| crystal | symmetry | system | expt. | functional | remark | result |
|---|---|---|---|---|---|---|
| europium copper antimonide (EuCu$_2$Sb$_2$) | P4/nmm | - | - | r2SCAN meta-GGA | - | energy above the ground-state hull 18 meV atom⁻¹; cohesive energy 3.53 eV per atom; DOS at E$_F$ 0.41 per eV per atom; band value of the electronic specific heat coefficient 4.80 mJ/(mol K²); density ρ 7.95 g/cc; SOC-corrected formation energy -0.512 eV per atom |
| Pt$_3$Ni$_3$Cd$_2$ intermetallic | Pmmm | - | - | PBEsol+DMFT | - | linear specific heat coefficient γ 77.448 mJ/(mol K²) |
| Mg$_7$Cu$_2$Ga$_2$ intermetallic | C2/m | - | - | r2SCAN meta-GGA | - | energy above the ground-state hull 79 meV atom⁻¹; cohesive energy 2.38 eV per atom; DOS at E$_F$ 0.33 per eV per atom; band value of the electronic specific heat coefficient 8.6 mJ/(mol K²); density ρ 3.54 g/cc |
| MnNi3 | Pm-3m | - | - | a learned potential, quasi-harmonic to first order, at constant pressure, on a structure that the potential relaxed and DFT didn't | - | heat capacity at constant pressure at 300 K by a learned potential 93.6 J/(mol K) |
| Mn$_4$O$_3$F$_5$ | Imm2 | - | - | r²SCAN+U | - | energy above the ground-state hull 45 meV atom⁻¹; DOS at E$_F$ 0.07 per eV per atom; band value of the electronic specific heat coefficient 2.0 mJ/(mol K²); density ρ 4.35 g/cc |
| lithium silver manganese iodide (LiAgMnI$_4$) | I$\bar{4}$ | - | - | r²SCAN+U+rVV10 | - | C$_V$,m at 50 K 96.6 J/(mol K); C$_V$,m at 100 K 135.1 J/(mol K); C$_V$,m at 200 K 161.0 J/(mol K); C$_V$,m at 298 K 168.0 J/(mol K); C$_V$,m at 600 K 172.9 J/(mol K); C$_V$,m at 1000 K 174.3 J/(mol K) |
| CaBe2N2 | I4/mcm | - | - | DFT (PBEsol) | - | entropy S at T = 298.15 K 68.55 J/(mol K) |
| Zr$_5$FeAu$_2$ intermetallic | Pbam | - | - | r2SCAN meta-GGA | - | energy above the ground-state hull 77 meV atom⁻¹; cohesive energy 5.30 eV per atom; DOS at E$_F$ 0.81 per eV per atom; band value of the electronic specific heat coefficient 15.28 mJ/(mol K²); density ρ 9.21 g/cc; SOC-corrected formation energy -0.344 eV per atom |
| marcasite-type osmium diphosphide (OsP2) | - | - | standard entropy 84 J/(mol K) (298 K) | r2SCAN meta-GGA | - | vibrational entropy at 50 K 2.4 J/(mol K); vibrational entropy at 100 K 12.6 J/(mol K); vibrational entropy at 200 K 38.4 J/(mol K); vibrational entropy at 298 K 61.2 J/(mol K); vibrational entropy at 600 K 108.0 J/(mol K); vibrational entropy at 1000 K 145.2 J/(mol K) |
| VIrGa intermetallic | - | thin (10$\bar{1}$0)-oriented layer, about 12 Å thick (on the ordered crystal's own axes), with Al for the outermost Ga | - | PBEsol+DMFT | - | linear specific heat coefficient γ 9.015 mJ/(mol K²) |
| NbAs2 | C2/m | +0.5% biaxial strain in the (001) plane | NbAs2 (C2/m): Sommerfeld coefficient 0.45 mJ/(mol K²) (from the specific heat, on a single crystal) | PBEsol+DMFT | - | linear specific heat coefficient γ 0.531 mJ/(mol K²) |
| Pd$_3$Cd intermetallic | Pmm2 | - | - | PBEsol+DMFT | - | linear specific heat coefficient γ 5.828 mJ/(mol K²) |
| FeSn$_5$ intermetallic | I4/mcm | - | - | PBEsol+DMFT | - | linear specific heat coefficient γ 36.384 mJ/(mol K²) |
| Pd4Au | Immm | - | - | PBEsol+DMFT | - | linear specific heat coefficient γ 21.825 mJ/(mol K²) |
| YbCu2 | Imma | - | - | r2SCAN meta-GGA | - | C$_V$,m at 50 K 33.0 J/(mol K); C$_V$,m at 100 K 58.2 J/(mol K); C$_V$,m at 200 K 69.9 J/(mol K); C$_V$,m at 298 K 72.6 J/(mol K); C$_V$,m at 600 K 74.4 J/(mol K); C$_V$,m at 1000 K 74.7 J/(mol K) |
| yttrium indium nitride (Y$_3$InN) | Pm$\bar{3}$m | - | - | r²SCAN, harmonic | - | edge wavenumber ratio ν$_{high}$/ν$_{low}$ for the first gap in the r2SCAN lattice vibration spectrum (1 in the absence of a gap) 1.43; r2SCAN ZPE 35.0 meV atom⁻¹; r2SCAN vibrational entropy at 298 K 162.5 J/(mol K) |
| amorphous Si56La36Al8 oxide | - | - | - | r²SCAN+rVV10 | a learned potential made the glass | vibrational entropy S$_{vib}$ at 300 K 2.16 k_B per atom; zero-point energy per atom 85.6 meV atom⁻¹ |
| tantalum molybdenum nitride (Ta$_3$Mo$_3$N$_4$) | P4mm | - | - | r2SCAN meta-GGA | - | energy above the ground-state hull 62 meV atom⁻¹; cohesive energy 6.85 eV per atom; DOS at E$_F$ 0.30 per eV per atom; band value of the electronic specific heat coefficient 7.0 mJ/(mol K²); density ρ 12.72 g/cc; SOC-corrected formation energy -0.857 eV per atom |
| Sc4MnRu3 | I4/mmm | - | - | r2SCAN meta-GGA | - | energy above the ground-state hull 0.0 meV atom⁻¹; cohesive energy 5.29 eV per atom; DOS at E$_F$ 0.55 per eV per atom; band value of the electronic specific heat coefficient 10.40 mJ/(mol K²); density ρ 6.62 g/cc |
| Cu$_2$ZnSiSe$_2$S$_2$ | Fmm2 | - | - | r2SCAN meta-GGA | - | C$_V$,m at 50 K 54.4 J/(mol K); C$_V$,m at 100 K 111.2 J/(mol K); C$_V$,m at 200 K 162.4 J/(mol K); C$_V$,m at 298 K 180.8 J/(mol K); C$_V$,m at 600 K 194.4 J/(mol K); C$_V$,m at 1000 K 197.6 J/(mol K) |
| VCrPt3 | C2/c | - | - | r2SCAN meta-GGA | - | energy above the ground-state hull 60 meV atom⁻¹; cohesive energy 5.54 eV per atom; DOS at E$_F$ 0.72 per eV per atom; band value of the electronic specific heat coefficient 8.50 mJ/(mol K²); density ρ 15.68 g/cc; SOC-corrected formation energy -0.486 eV per atom |
| barium platinum arsenide (Ba$_4$PtAs) | I4/mcm | - | - | r2SCAN meta-GGA | - | energy above the ground-state hull 76 meV atom⁻¹; cohesive energy 3.64 eV per atom; DOS at E$_F$ 0.56 per eV per atom; band value of the electronic specific heat coefficient 7.92 mJ/(mol K²); density ρ 5.70 g/cc; SOC-corrected formation energy -0.843 eV per atom |
| iron cobalt silicide (Fe$_8$Co$_2$Si) | C2/m | - | - | r2SCAN meta-GGA | - | energy above the ground-state hull 53 meV atom⁻¹; cohesive energy 4.80 eV per atom; DOS at E$_F$ 0.46 per eV per atom; band value of the electronic specific heat coefficient 12.0 mJ/(mol K²); density ρ 7.80 g/cc |
| ScTi$_2$ intermetallic | Cmcm | - | - | r2SCAN meta-GGA | - | energy above the ground-state hull 60 meV atom⁻¹; cohesive energy 4.41 eV per atom; DOS at E$_F$ 0.38 per eV per atom; band value of the electronic specific heat coefficient 2.70 mJ/(mol K²); density ρ 3.94 g/cc |